Simulation summary

ordered In0.5Ga1.5O3 (space group No. 8)
functional: HSE06
computed least direct gap: 3.68 eV
expt.: In0.5Ga1.5O3 (alloy, monoclinic beta-Ga2O3 type (dominant), C2/m): band gap = 4.55 eV (film)

Mo2MgO4 (space group No. 227)
functional: r2SCANh
computed least direct gap: 2.49 eV
computed band gap with spin-orbit coupling: 2.48 eV
density: 5.70 g/cm³
energy above competing phases: 119 meV/atom

langasite-type ZrGa5La3O14
functional: HSE06
computed least direct gap: 5.64 eV
computed band gap with spin-orbit coupling: 5.58 eV

delafossite copper scandium oxide (space group No. 166)
functional: HSE06
computed least direct gap: 3.65 eV
computed band gap with spin-orbit coupling: 3.58 eV
expt.: optical gap = 3.88 eV (3-layer polytype, powder, UV-vis absorption spectra)

Ca3Cr2Si4O14 (space group C2/c)
functional: HSE06
computed least direct gap: 4.33 eV

Mg2AtBr3 (space group P-3m1)
functional: HSE06
computed least direct gap: 4.55 eV
computed band gap with spin-orbit coupling: 3.85 eV
computed least direct gap with spin-orbit coupling: 3.89 eV

C13H16O2 (space group No. 4)
functional: HSE06
computed least direct gap: 4.45 eV
computed band gap with spin-orbit coupling: 4.36 eV

CdTiS3O12 (space group No. 161)
functional: HSE06
computed least direct gap: 4.05 eV
computed band gap with spin-orbit coupling: 4.01 eV

MoLa3N5 (space group No. 140)
functional: HSE06
computed least direct gap: 1.58 eV
computed band gap with spin-orbit coupling: 1.48 eV

GaLi3Cs2O4 (space group No. 72)
functional: HSE06
computed least direct gap: 5.54 eV

CaNaRb2Br5 (space group No. 36)
functional: HSE06
computed least direct gap: 5.36 eV
computed band gap with spin-orbit coupling: 5.20 eV
computed least direct gap with spin-orbit coupling: 5.20 eV

Al2MnTe4 (space group No. 121)
functional: GW (G0W0 from r2SCAN)
computed least direct gap: 2.62 eV
computed band gap with spin-orbit coupling: 2.21 eV
quasiparticle weight at valence top: 0.76
quasiparticle weight at conduction bottom: 0.74

C16H17NO5S (space group No. 2)
functional: HSE06
computed least direct gap: 3.09 eV
computed band gap with spin-orbit coupling: 3.05 eV

BaIn2P4O14 (space group No. 15)
functional: r2SCAN
computed least direct gap: 5.09 eV

WAl2O6 (space group No. 136)
functional: HSE06
computed least direct gap: 3.05 eV

ZrH2S (space group R3m)
functional: HSE06
computed least direct gap: 0.96 eV
computed band gap with spin-orbit coupling: 0.75 eV

C16H20O2P2 (space group No. 14)
functional: HSE06
computed least direct gap: 3.49 eV
computed band gap with spin-orbit coupling: 3.40 eV

CdSrRbBr5 (space group No. 15)
functional: HSE06
computed least direct gap: 4.60 eV
computed band gap with spin-orbit coupling: 4.48 eV
computed least direct gap with spin-orbit coupling: 4.48 eV

CdCu2Rb3Cl9 (space group No. 164)
functional: HSE06
computed least direct gap: 0.76 eV

hexagonal zinc selenide
functional: HSE06
computed least direct gap: 2.38 eV
density: 5.17 g/cm³
energy above competing phases: -536 meV/atom
expt.: band gap = 2.83 eV (wurtzite, 300 K), density = 5.26 g/cm³ (wurtzite, 300 K)

La3CsCBr6 (space group No. 12)
functional: HSE06
computed least direct gap: 0.98 eV
computed band gap with spin-orbit coupling: 0.87 eV

HgAs2S4 (space group No. 5)
functional: r2SCANh
computed least direct gap: 2.72 eV
computed band gap with spin-orbit coupling: 2.59 eV
density: 4.32 g/cm³
energy above competing phases: 33 meV/atom

AgBO2 (space group Cc)
functional: HSE06
computed least direct gap: 2.83 eV
computed band gap with spin-orbit coupling: 2.75 eV

Sr4SiP4 (space group P-43n)
functional: HSE06
computed least direct gap: 2.00 eV
computed band gap with spin-orbit coupling: 1.98 eV

AgFeSe2 (space group Ibam)
functional: HSE06
computed least direct gap: 1.96 eV
computed band gap with spin-orbit coupling: 1.75 eV
expt.: AgFeSe2 (phase not stated): band gap = 0.23 eV

CdCeK2S4 (space group No. 10)
functional: HSE06
computed least direct gap: 2.13 eV
computed band gap with spin-orbit coupling: 1.77 eV
computed least direct gap with spin-orbit coupling: 2.01 eV

C2H12CuN8O8 (space group No. 15)
functional: HSE06
computed least direct gap: 3.08 eV

Hg2PbF6 (space group No. 64)
functional: HSE06
computed least direct gap: 2.75 eV

Mn2Hf3S8 (space group C2/m)
functional: HSE06
computed least direct gap: 1.63 eV
computed band gap with spin-orbit coupling: 1.62 eV

MgMo2O7 (space group P-1)
functional: HSE06
computed least direct gap: 3.79 eV

ordered K0.5Li0.5ZnCl3 (space group No. 15)
functional: HSE06
computed least direct gap: 5.76 eV
computed band gap with spin-orbit coupling: 5.72 eV

CoBaTeO6 (space group No. 5)
functional: HSE06
computed least direct gap: 3.14 eV
computed band gap with spin-orbit coupling: 3.13 eV